Laboratory data

compound	unit cell volume (lab-measured)
H5C3SN2ClO (Pbca, 104 atoms per cell, 296 K, diffraction)	1213 Å³, or 11.67 Å³ per atom
Sm3Re2O9 (P-1, 28 atoms per cell, diffraction)	362.6 Å³, or 12.95 Å³ per atom
GdInCu4 (F-43m, 24 atoms per cell, 295 K, powder X-ray diffraction)	378.4 Å³, or 15.77 Å³ per atom
RhO2 (P42/mnm, 6 atoms per cell, powder X-ray diffraction)	62.19 Å³, or 10.37 Å³ per atom
FeC12O6N24H24Br2 (P-1, Z = 1, 173 K, diffraction)	724.9 Å³, or 10.51 Å³ per atom
TiH8C4NO10 (P6422, Z = 3, 130 K, diffraction)	752.5 Å³, or 10.45 Å³ per atom
Ni (fcc, Fm-3m, 4 atoms per cell)	43.35 Å³, or 10.84 Å³ per atom
Zr6CCl14 (Cmce, 84 atoms per cell, diffraction)	2042 Å³, or 24.31 Å³ per atom
AlPd (rhombohedral, R-3, Z = 39, 298 K, hexagonal axes, X-ray diffraction)	1115 Å³, or 14.30 Å³ per atom
K3Fe5F15 (Pba2, Z = 2, diffraction)	642.2 Å³, or 13.96 Å³ per atom
LiNi2Sn (Fm-3m, Z = 4, diffraction)	212 Å³, or 13.25 Å³ per atom
BaSm2PdO5 (P4/mbm, 18 atoms per cell, X-ray diffraction)	261.3 Å³, or 14.52 Å³ per atom